Computed values

Crystal  Symmetry  System  lab value  Functional  Remark  Result
NaNCO  R3m  +1% biaxial strain in the (0001) plane  -  r2SCAN meta-GGA  -  strain component in the direction normal to (0001) -0.467 %
Ta-Ru compound TaRu  P4/mmm, tetragonal  -  density = 14.83 g/cm³ (L1_0)  r2SCAN meta-GGA  -  calculated density 14.89 g/cm³; cohesive energy per atom 7.48 eV atom⁻¹; N(E<sub>F</sub>) 0.92 per eV per atom
SrAlGeH  P3m1  -  -  PBEsol on HSE06 bands + spin-orbit coupling  -  mobility of holes parallel to the basal plane at T = 300 K 266.3 cm² V⁻¹ s⁻¹; mobility of holes in the c direction at 300 K 160.3 cm² V⁻¹ s⁻¹; hole mobility at 300 K averaged over directions in the strained plane 266.3 cm² V⁻¹ s⁻¹; μ<sub>h</sub> (300 K, perpendicular to the strained plane) 160.3 cm² V⁻¹ s⁻¹
zinc-blende ZnSe  -  under biaxial strain of +2% in the (001) plane, other dimensions fixed  -  GGA-PBEsol  -  nearest-neighbor distance averaged over all atoms 2.471 angstrom; minimum first-shell coordination distance d<sub>min</sub> of Zn 2.471 angstrom; maximum first-shell Zn–neighbour separation r<sub>max</sub> 2.471 angstrom
Cd<sub>2</sub>Ni<sub>3</sub>O<sub>5</sub> (cadmium nickel oxide)  R-3m, rhombohedral  -  -  r2SCAN+U  the magnetic order is undecided  magnetic moment 0.2 μ_B/atom
ordered Sn<sub>0.5</sub>Si<sub>0.5</sub>O<sub>2</sub>  Cmmm, orthorhombic  -  -  r2SCAN meta-GGA  -  harmonic mean of the directional hole effective masses 1.371 mₑ
In(H<sub>2</sub>PO<sub>2</sub>)<sub>3</sub>  R-3, rhombohedral  -  -  r2SCAN meta-GGA  -  magnetic moment 0.0 μ_B/atom
KSnP (potassium tin phosphide)  P-6m2, hexagonal  -  -  HSE06 hybrid DFT  -  computed direct gap E<sub>g</sub>^dir 1.41 eV
NaLi2AlH6  R-3  -  -  r2SCAN meta-GGA  -  computed direct gap E<sub>g</sub>^dir 4.08 eV
CsNaSiF<sub>6</sub>  F-43m, cubic  -  -  HSE06 hybrid DFT  -  computed direct gap E<sub>g</sub>^dir 9.06 eV; calculated density 3.29 g/cm³; energy relative to competing phases 70 meV atom⁻¹
indium antimonate (InSbO<sub>4</sub>)  Cmmm, orthorhombic  -  -  HSE06 hybrid DFT  -  ΔE<sub>f</sub> -1.5 eV atom⁻¹
chalcopyrite CuTlS<sub>2</sub>  I-42d, tetragonal  -  formation enthalpy = -93.59 kJ/mol (298 K, EMF with Cu4RbCl3I2 solid electrolyte)  r2SCAN meta-GGA  -  ΔE<sub>f</sub> -0.3 eV atom⁻¹
FeInO3  R3m  -  -  r2SCAN meta-GGA  -  calculated density 6.18 g/cm³; energy relative to competing phases 24 meV atom⁻¹; cohesive energy per atom 4.86 eV atom⁻¹
δ-AuSn  P63/mmc  -  -  r2SCAN meta-GGA  -  minimum eigenvalue of the electron-phonon resistivity tensor ρ<sub>e</sub>-ph at 300 K 10.84 micro-ohm cm; ratio of the resistivity along the least conductive direction to that along the most conductive 1.38; r2SCAN electron-phonon resistivity at 77 K in the Ziman approximation 2.71 micro-ohm cm; r2SCAN relative temperature coefficient of the electron-phonon resistivity, d(ln ρ)/dT, at 300 K 0.34 % per K; Drude momentum relaxation time at T = 300 K calculated with r²SCAN 7.4 fs; intraband plasma energy at the r2SCAN level 7.45 eV
ordered Sn<sub>0.5</sub>Ge<sub>0.5</sub>Se  Cm, monoclinic  -  -  HSE06 hybrid DFT  -  computed direct gap E<sub>g</sub>^dir 0.33 eV
La<sub>2</sub>CoO<sub>3</sub>F<sub>3</sub>  C2/c, monoclinic  -  -  r2SCAN meta-GGA  -  highest magnetic moment on any atom 2.88 μ_B; magnetisation μ<sub>0M</sub> 0.00 T; energy of the lowest non-ferromagnetic order relative to the ferromagnetic state -111 meV per magnetic atom
lithium metal (Li)  Im-3m, cubic  biaxial ε<sub>∥</sub> = -1.5%, (001) plane  unstrained Li (Im-3m): density = 0.534 g/cm³ (specific gravity)  GGA-PBEsol  -  calculated density 0.571 g/cm³; nearest-neighbor distance averaged over all atoms 2.971 angstrom; minimum first-shell coordination distance d<sub>min</sub> of Li 2.971 angstrom; maximum first-shell Li–neighbour separation r<sub>max</sub> 2.971 angstrom; strain component in the direction normal to (001) 2.651 %
Ag-Al compound AgAl<sub>3</sub>  P-6m2, hexagonal  -  -  GGA-PBEsol  -  ρ<sub>ab</sub> (phonon-limited, 300 K) 6.349 micro-ohm cm; c-axis resistivity due to electron-phonon scattering at 300 K 7.284 micro-ohm cm; EPC constant λ 0.491; 300 K electron mean free path 12.94 nm
PtGeO<sub>2</sub>  R-3m, rhombohedral  -  -  GGA-PBEsol  -  Θ<sub>D</sub> (elastic) 307.1 K
RaPt<sub>2</sub>O<sub>4</sub> (radium platinum oxide)  Pnma, orthorhombic  -  -  r2SCAN meta-GGA  -  magnetic moment 0.0 μ_B/atom
Ho<sub>3</sub>Mg<sub>2</sub>P<sub>4</sub> (holmium magnesium phosphide)  R-3m, rhombohedral  element: Mg  -  r2SCAN, with a core hole  -  average Mg 2p3/2 binding energy (core-hole method) 50.73 eV; largest Mg 2p3/2 core-level shift between any two sites 0.00 eV
Th(CN<sub>2</sub>)<sub>2</sub>  I4/mcm, tetragonal  -  -  r2SCAN+rVV10  without LO-TO splitting  top zone-centre optical mode 2087 cm⁻¹
LaCu3Hf4O12  Im-3  -  -  r2SCAN meta-GGA  -  ΔE<sub>f</sub> -2.9 eV atom⁻¹
Lu3In2Ga7O18  Cm  -  -  r2SCAN meta-GGA  -  magnetic moment 0.0 μ_B/atom
monoclinic indium monoselenide  C2/m, monoclinic  -  InSe (phase not stated): band gap = 1.3 eV (300 K)  HSE06 hybrid DFT  -  computed electronic band gap 1.3 eV
Ce<sub>3</sub>Te<sub>4</sub> (cerium telluride)  I-43d, cubic  -  -  r2SCAN meta-GGA  -  volume 32 Å3/atom
KCu<sub>2</sub>Te<sub>2</sub> (potassium copper telluride)  I4/mmm, tetragonal  -  -  r2SCAN meta-GGA  -  resistivity ρ at 300 K 37 micro-ohm cm
CrC2O4  C2/m  double counting: following, kelvin: 600  -  PBEsol+DMFT at 600 K, paramagnetic  -  DMFT band gap in the paramagnetic phase 2.4 eV; largest dynamically screened local magnetic moment along a single axis in the paramagnetic phase (DMFT) 3.9 μ_B; largest single-axis instantaneous local moment from dynamical mean-field theory 3.99 μ_B
Mg-Rh-Ga compound MgRh<sub>2</sub>Ga  Fm-3m, cubic  -  -  r2SCAN meta-GGA  -  calculated density 8.97 g/cm³; cohesive energy per atom 4.59 eV atom⁻¹; N(E<sub>F</sub>) 0.28 per eV per atom
TiO2-II  Pbcn  (100) surface, 6.8 Å film  TiO2 (Pbcn): band gap = 3.18 eV (powder, nanostructure, valence-loss EELS and UV-VIS diffuse reflectance)  GGA-PBE  -  computed electronic band gap 2.5 eV
RbKPb<sub>2</sub>S<sub>3</sub> (rubidium potassium lead sulfide)  Cc, monoclinic  -  -  HSE06 hybrid DFT  -  computed electronic band gap 2.3 eV
CrS  Fm-3m  -  CrS (monoclinic, C2/c): density = 4.14 g/cm³; CrS (phase not stated): cohesive energy = 824 kJ/mol (heats of formation)  r2SCAN+rVV10  -  calculated density 4.39 g/cm³; energy relative to competing phases 2 meV atom⁻¹; cohesive energy per atom 4.32 eV atom⁻¹; N(E<sub>F</sub>) 0.37 per eV per atom